{"compound": "Cs3AlTe3", "space_group": "P2_1/c, #14", "method": "r2SCAN+rVV10", "mean atomic volume [A^3/atom]": 44.3, "measured": "volume = 44.95 Å³/atom (293 K, diffraction)"}
{"compound": "moissanite-6H (SiC)", "system": "point defect B_Si, on the 2b lattice site, (x, y, z) = (1/3, 2/3, 0.17)", "method": "DD-RSH-CAM", "remark": "further charges may be stable", "ZPL (e⁻ capture at q = 0) [eV]": 2.50, "relaxation energy for electron capture in charge state 0 [eV]": 1.23, "mean phonon energy of the q → q − 1 electron-capture transition with q = 0 [meV]": 59, "lower-bound estimate of the Huang–Rhys parameter S for electron trapping in charge state 0": 20.8, "classical nonradiative multiphonon (NMP) barrier for electron capture in charge state 0 [eV]": 0.33, "luminescence band maximum for radiative capture of an electron by the defect with charge 0 [eV]": 1.28}
{"compound": "HfZr2S3Se3", "space_group": "P3m1, #156", "method": "rev-vdW-DF2", "directional harmonic mean hole mass ⟨1/mh*⟩⁻¹ [m_0]": 0.291}
{"compound": "SrIr2Ge2", "space_group": "I4/mmm, #139", "system": "(103)-oriented surface, terminated by Ir over Ge", "method": "DFT (r2SCAN)", "out-of-plane displacement of outer iridium atoms (positive away from the slab centre) [Å]": -0.38}
{"compound": "SrSn2N2", "space_group": "R-3m, #166", "method": "r2SCAN+rVV10", "mass density [g/cm3]": 6.05, "decomposition energy (negative if stable) [meV atom⁻¹]": 119, "cohesive energy Ec [eV/atom]": 4.03}
{"compound": "HfO2", "space_group": "Pca2_1, #29", "system": "Si_Hf-V_Hf associate", "method": "PBE0", "remark": "the host may rearrange around Si_Hf–v_Hf(-2); v_Hf can rearrange into a lower defect", "complex binding energy (positive if bound) for (Si_Hf–V_Hf)²⁻ from Si_Hf⁰ + V_Hf²⁻ [eV]": 1.24}
{"compound": "MoSi2-type Ti2Pd", "space_group": "I4/mmm", "method": "MACE-MPA-0 (machine-learned potential)", "remark": "without LO-TO splitting", "maximum zone-center phonon frequency (no LO-TO splitting) [cm⁻¹]": 322}
{"compound": "Sm5Ga3", "space_group": "I4/mcm, #140", "method": "DFT (r2SCAN)", "n(Sm 5d) per atom summed over filled states": 2.0, "mean energy of the filled samarium 5d states measured from the Fermi level [eV]": -1.46, "n(Ga 4s) per atom summed over filled states": 1.2, "mean energy of the filled gallium 4s states measured from the Fermi level [eV]": -6.10, "n(Ga 4p) per atom summed over filled states": 2.4, "mean energy of the filled gallium 4p states measured from the Fermi level [eV]": -1.52}